Simulation summary

trigonal CsBaTmCl6 (cesium barium thulium chloride) in P-31c; HSE06 (remark: 4f levels left out); calculated direct band gap: 6.82 eV
monoclinic RbBiGeO4 in P2_1/m; r²SCAN; hole effective mass at 3° from the a axis: 2.4 m0; hole effective mass along the b axis: 2.7 m0; hole effective mass at 3° from the normal to the ab plane: 22 m0
rhombohedral Hf2Co3Ni intermetallic in R-3m; r²SCAN; ΔE_f: -0.32 eV/atom
triclinic C12H11CuIN3S2 in P-1; r2SCAN + spin-orbit coupling; valence-band spin splitting: 0.00 meV; linear-in-k valence-band spin-splitting parameter: 0.00 eV Å; CB spin splitting: 0.00 meV; conduction band spin splitting parameter α_c: 0.00 eV Å
orthorhombic YMg5Ir intermetallic in Cmcm; r²SCAN; second-order elastic constant C44: 27.6 GPa; second-order elastic constant C55: 56.1 GPa; second-order elastic constant C66: 41.8 GPa
Bi3O4Br in P4/mmm; vdW-DF3-opt2; electron band mass: 0.25 m0
GaIn2As2Sb in P3m1; HSE06; calculated band-gap energy: 0.00 eV
CsCmTe4 in P4/nbm; r2SCAN+rVV10; main component V_zz of the EFG tensor at Cs: -5.79 ×10²¹ V/m²; η of the EFG at Cs: 0.00; size of the Cs NMR quadrupolar coupling C_Q: 0.480 MHz; position of the highest-frequency peak in the cesium NQR spectrum: 0.103 MHz; main component V_zz of the EFG tensor at Te: 72.2 ×10²¹ V/m²; η of the EFG at Te: 0.19
Na3Tl3PuI8 in R-3m; r2SCAN+U; magnetisation μ_0M: 0.11 T
RbCd4P3 in R-3m; r2SCAN + spin-orbit coupling; valence-band spin splitting: 0.00 meV; linear-in-k valence-band spin-splitting parameter: 0.00 eV Å; CB spin splitting: 0.00 meV; conduction band spin splitting parameter α_c: 0.00 eV Å
orthorhombic InPO4 (indium(III) phosphate) in Pnma; GW (G0W0 from r2SCAN); calculated band-gap energy: 6.02 eV [expt.: InPO4 (orthorhombic, Cmcm): band gap 4.5 eV]
hexagonal gadolinium(III) oxide, Cl_O (4-fold site), substituted fraction x = 1/18; r²SCAN; calculated maximum bandgap in the neighbourhood of the Fermi energy: 3.908 eV; calculated gap between the highest occupied and lowest unoccupied levels: 0.000 eV [expt.: undoped Gd2O3 (Ia-3): band gap 5.4 eV (at an unstated temperature)]
pyrite-type PtSb2 in Pa-3; rev-vdW-DF2; longitudinal sound velocity: 4.20 km/s; shear sound velocity: 2.34 km/s; θ_D: 270 K [expt.: Debye temperature 325 K (single crystal, 300 K, calorimetric, approximate, n-type, n = 2.26e18 cm-3 at 77 K, heat capacity)]
rhombohedral BaMgAu2 intermetallic in R-3m; PBEsol; mean density of states in a window of roughly ±0.2 eV centred on E_F: 0.485 states/eV per atom; ⟨v_F⟩: 6.028 10⁵ m/s; VRH shear modulus G: 22.25 GPa; VRH-averaged elastic modulus E: 57.85 GPa; elastic tensor component C11: 91.92 GPa; elastic tensor component C12: 41.60 GPa
monoclinic Pd3PtTe8 (palladium platinum telluride) in C2/m; r2SCAN+rVV10; density of states at the Fermi level with spin-orbit coupling: 0.49 per eV per atom
rhombohedral Ga3Sn(BO3)4 in R32; HSE06; largest absolute integrated magnetization in any Sn atomic sphere: 0.23 μB
tetragonal MgNbPt6 intermetallic in P4/mmm; r²SCAN; bulk modulus: 234 GPa
orthorhombic CdBeTe2 (cadmium beryllium telluride) in Pmc2_1; r2SCAN and r2SCAN+rVV10 (remark: signs depend on the cell's orientation); r33^el: -3.05 pm/V; r23^el: 1.39 pm/V; r42^el: 1.39 pm/V; r51^el: 0.86 pm/V; r13^el: 0.91 pm/V
trigonal Na3Al(BO3)2 in P-3m1; r²SCAN; electron band mass: 0.55 m0
triclinic Bi3Te2Cl10 in P-1; r2SCAN+rVV10; occupied Te 5p band center relative to the valence band maximum: -2.22 eV; Cl 3p electron count per atom (filled states): 5.5; occupied Cl 3p band center relative to the valence band maximum: -2.29 eV
La4Cu2Au5 in P2/m; r²SCAN; main component V_zz of the EFG tensor at Cu: 5.70 ×10²¹ V/m²; η of the EFG at Cu: 0.37; size of the Cu NMR quadrupolar coupling C_Q: 30.3 MHz; position of the highest-frequency peak in the copper NQR spectrum: 15.5 MHz
C (111) (Fd-3m) grown on Ag2MoO4 (110) (Fd-3m); r2SCAN+rVV10; closest atomic contact across the interface: 1.38 Å
double perovskite Cs2NaCeCl6; r2SCAN+U; volume per atom: 32.9 Å³ per atom
trigonal Zr2PtS6 (zirconium platinum sulfide) in P-3m1; rVV10; lowest ω_opt(Γ) (< 0 if imaginary): 27.10 cm-1